formula & space group & case & observed & method & remark & result \\
\hline
Cu2Ga2Te3S & C2 & - & - & HSEsol & - & εs 11.0 \\
B2BaMgO5 & C2, monoclinic & +1% (100) biaxial strain & - & SevenNet-0+D3(BJ) (machine-learned potential) & - & lowest ω_opt(Γ) (< 0 if imaginary) 99.57 cm-1 \\
P4Zn & P21/c, monoclinic & - & - & r2SCAN meta-GGA & - & elastic shear modulus 40.7 GPa; tensile modulus 101 GPa; Poisson's ratio 0.25; calculated density 3.42 g/cm³; bulk modulus 66.3 GPa; universal anisotropy factor AU 0.64 \\
C3O9Y2 & I213, cubic & La-on-Y substitution (La_Y) & - & DD-RSH-CAM & - & (0/-2) charge transition level above the VBM 8.95 eV; (0/-2) charge transition level below the CBM 1.50 eV; (-2/-3) charge transition level above the VBM 9.13 eV; (-2/-3) charge transition level below the CBM 1.32 eV; (-3/-4) charge transition level above the VBM 10.06 eV; (-3/-4) charge transition level below the CBM 0.39 eV \\
Sn(100) deposited on Ti5Si3(10−10) & - & - & - & r²SCAN+rVV10 & - & work of separation (WoS) 1.93 J/m2; Wad (capped at 2γ_metal) 1.19 J/m2; contact angle θ 0 °; interlayer distance at the interface 2.09 Å \\
Ge4AsP3 & I4mm & - & - & r2SCAN meta-GGA & - & lowest ω_opt(Γ) (< 0 if imaginary) 79.11 cm-1 \\
KNdO8S2 & P21/c, monoclinic & - & volume 13.61 Å³/atom (diffraction) & r2SCAN meta-GGA & - & volume per atom 13.7 Å³/atom \\
Br7CsPb3 & C2/m, monoclinic & - & - & r²SCAN+rVV10 & - & elastic shear modulus 9.8 GPa; tensile modulus 26.0 GPa; Poisson's ratio 0.32; calculated density 5.81 g/cm³; bulk modulus 22.2 GPa; universal anisotropy factor AU 1.8 \\
Al3PdY2 & P63/mmc, hexagonal & - & - & r2SCAN meta-GGA & - & Y 4d projected DOS at the Fermi level (states/eV per Y atom) 1.09; Pd 4d projected DOS at the Fermi level (states/eV per Pd atom) 0.31; Al 3p projected DOS at the Fermi level (states/eV per Al atom) 0.27 \\
K2PuO2Cl4 & C2/m & - & - & r²SCAN+rVV10 shifted to the HSE06 gap & - & n∞ 1.77; optical permittivity ε_opt 3.12; optical constant n at 589 nm 1.81; long-wavelength birefringence 0.049; Δn(589 nm) 0.059; Abbe value 17 \\
CuRb3Se2 & R-3c, rhombohedral & - & - & r²SCAN+rVV10 & - & hole eff. mass (ab plane) 19 mₑ; effective mass of holes in the c direction 14 mₑ \\
N6ScY5 & C2/m, monoclinic & - & - & HSE06 hybrid DFT & - & calculated VBM–CBM gap 1.07 eV \\
MgTe & P4/nmm, tetragonal & - & MgTe (phase not stated): formation enthalpy -50 kcal/mol, or -1.08 eV/atom (298 K) & r²SCAN+rVV10 & - & heat of formation -0.93 eV/atom \\
As6Bi17GdTe18 & P1, triclinic & - & - & HSE06 hybrid DFT & - & calculated VBM–CBM gap 0.56 eV \\
Al2GeS & I-42d, tetragonal & T/K = 300 & - & r2SCAN meta-GGA & - & cubic anharmonic force as a percentage of the harmonic force at classical thermal displacements 18; percentage contribution of four-phonon processes to the scattering of heat-carrying phonons 7; percentage of κ_lat carried by phonon coherences 1 \\
Au3In5Y2 & Cmc21, orthorhombic & - & - & r2SCAN meta-GGA & - & DOS at the Fermi level (SOC included) 0.28 per eV per atom \\
Sc5Ge2Bi2 & Cmce & - & - & r2SCAN meta-GGA & - & calculated VBM–CBM gap 0.00 eV \\
Mg2PtSiSr & I4mm, tetragonal & - & - & r2SCAN meta-GGA & - & spectral width of the hyperbolic regime 0.00 eV; mean imaginary part of the interband dielectric function from 800 to 2500 nm 16 \\
SmCu2Sn2 & P4/nmm & (001) surface, ending in Sm over Sn & - & r2SCAN meta-GGA & - & workfunction 3.01 eV \\
NiPt & R-3m, rhombohedral & - & - & r2SCAN meta-GGA & - & bulk modulus B0 222 GPa \\
BiCa3N & P63/mmc, hexagonal & - & - & PET-MAD-S 1.6 (machine-learned potential) & - & heat of formation -1.16 eV/atom \\
In4AlNSb4 & R3m & - & - & HSE06 hybrid DFT & - & mean density of states in a window of roughly ±0.2 eV centred on EF 0.111 states/eV per atom \\
Pm-3m BaNbO3(111)/P63/mmc InGaO3(0001) stack & - & - & - & r²SCAN+rVV10 & this method failed a lab check: work of separation & work of interfacial separation 3.19 J/m2 \\
AgK2S4V & Fddd, orthorhombic & CB electrons & - & r²SCAN + spin-orbit coupling & The undoped crystal's own electrons and holes change the coefficient by 10 μV/K or more up to 10¹⁸ per cm³ at 900 K, and the second set's often at heavier doping and lower temperature too. Those values hang on the gap, and on giving electrons and holes the same relaxation time. r2SCAN usually makes a gap too narrow; The electrons are so heavy that they may hop rather than move in bands, which the calculation assumes & peak τ-scaled power factor σS²/τ at 300 K 7.9 ×10¹⁰ W/(m K² s); peak τ-scaled power factor σS²/τ at 600 K 13 ×10¹⁰ W/(m K² s); peak τ-scaled power factor σS²/τ at 900 K 14 ×10¹⁰ W/(m K² s) \\
BOS & Pm, monoclinic & - & - & r²SCAN+rVV10 & - & elastic shear modulus 29.4 GPa; tensile modulus 72.8 GPa; Poisson's ratio 0.24; calculated density 2.34 g/cm³; bulk modulus 20.9 GPa; universal anisotropy factor AU 16 \\
NiFe(BO3)2 & R-3 & - & - & r²SCAN+U & - & heat of formation -1.97 eV/atom \\
Ga2Rh3Sr & P6/mmm, hexagonal & - & - & rev-vdW-DF2 & - & C44 72.86 GPa; ν (Hill average) 0.288; vL (polycrystal) 5.095 km/s; speed of sound (shear waves, polycrystal) 2.781 km/s; Debye temperature ΘD from the average sound velocity 353.0 K \\
Ir2LaRh & R-3m, rhombohedral & - & - & r2SCAN meta-GGA & - & ρλ figure of merit along the worst transport axis 15.8 ×10⁻¹⁶ Ω m² \\
Cr(110) deposited on La2SiO5(100) & - & - & - & r²SCAN+rVV10 & this method failed a lab check: a work of adhesion's change between two substrates & work of separation (WoS) 1.32 J/m2; Wad (capped at 2γ_metal) 1.32 J/m2; contact angle θ 125 ° \\
La2InSe & Cmcm & - & - & r²SCAN+rVV10 & - & La 5d electron count per atom (filled states) 2.1; DOS-weighted average of E − EF over occupied La 5d states -2.11 eV; La 4f electron count per atom (filled states) 0.1; DOS-weighted average of E − EF over occupied La 4f states -1.88 eV; In 5s electron count per atom (filled states) 1.1; DOS-weighted average of E − EF over occupied In 5s states -5.18 eV \\
β-O7Si2Y2 & - & Ni-on-Y substitution (Ni_Y) & - & r²SCAN with HSE06 band edges & - & zero-phonon line for electron capture in charge state 0 5.05 eV; Franck–Condon shift for electron capture at charge 0 0.78 eV; average phonon energy for electron capture in charge state 0 82 meV; Huang–Rhys factor S (lower bound, electron capture, q = 0) 9.6; classical energy barrier to non-radiative electron capture by the defect in charge state 0 5.84 eV; PL band maximum ħω_max for radiative capture of a CBM electron in charge state 0 4.27 eV \\
CsLaSe3Sn & P21/m, monoclinic & - & - & r²SCAN+rVV10 shifted to the HSE06 gap & - & calculated energy difference ΔE (absorption onset minus band gap) 0.11 eV; optical absorption edge at 10 μm⁻¹ (direct transitions only) 2.30 eV; coefficient of direct absorption for 589 nm light 2.2 per μm; ideal PCE at 0.5 μm absorber thickness (direct transitions only) 26.9 % \\